{"formula": "shandite Co3S2Sn2", "xc": "AM05", "Co spin magnetic moment ms [Bohr magnetons]": 0.31, "experiment": "ordered moment 0.3 μB (rhombohedral shandite, for Co, earlier transport measurements as cited)"}
{"formula": "B2 CoAl", "sg": "Pm-3m", "xc": "PBE", "Co spin magnetic moment ms [Bohr magnetons]": 0.00}